Laboratory data

Li2Pd3B (filled β-Mn type, P4332, Z = 4) | experimental | volume of the conventional unit cell 308 Å³
BaZnF4 (Cmc21, Z = 4, 50 K, diffraction) | experimental | volume of the conventional unit cell 355 Å³
Hf (hcp, P63/mmc, 2 atoms per cell) | experimental | volume of the conventional unit cell 44.64 Å³
NbH2 (fcc, Fm-3m, Z = 4) | experimental | volume of the conventional unit cell 95.19 Å³
Mg2TiO4 (cubic spinel, Fd-3m, Z = 8, ceramic, slowly cooled from 1000 C, X-ray diffraction) | experimental | volume of the conventional unit cell 603.4 Å³
InNi3N (Pm-3m, 5 atoms per cell, powder diffraction) | experimental | volume of the conventional unit cell 56.82 Å³
Cs2InAgCl6 (cubic double perovskite (elpasolite), Fm-3m, Z = 4, 300 K, powder XRD) | experimental | volume of the conventional unit cell 1148 Å³
Sc2MnRh5B2 (P4/mbm, Z = 2, 298 K) | experimental | volume of the conventional unit cell 266.9 Å³
K5As2Au (P63/mmc, Z = 2, diffraction) | experimental | volume of the conventional unit cell 546.4 Å³
Er (hexagonal, P63/mmc, 2 atoms per cell) | experimental | volume of the conventional unit cell 61.41 Å³
SrCu2Ge2 (I4/mmm, 10 atoms per cell) | experimental | volume of the conventional unit cell 188.9 Å³
ThO2 (Fm-3m, Z = 4, 298 K, X-ray diffraction) | experimental | volume of the conventional unit cell 175.4 Å³
CrCu13Ge3S16 (P-43n, 66 atoms per cell, 293 K, diffraction) | experimental | volume of the conventional unit cell 1175 Å³
Er4Ga12Fe (Im-3m, Z = 2, 298 K, diffraction) | experimental | volume of the conventional unit cell 608.1 Å³
NiRh2Se4 (C2/m, Z = 2, diffraction) | experimental | volume of the conventional unit cell 248.5 Å³
TiCo3 (Pm-3m, 4 atoms per cell, diffraction) | experimental | volume of the conventional unit cell 47.2 Å³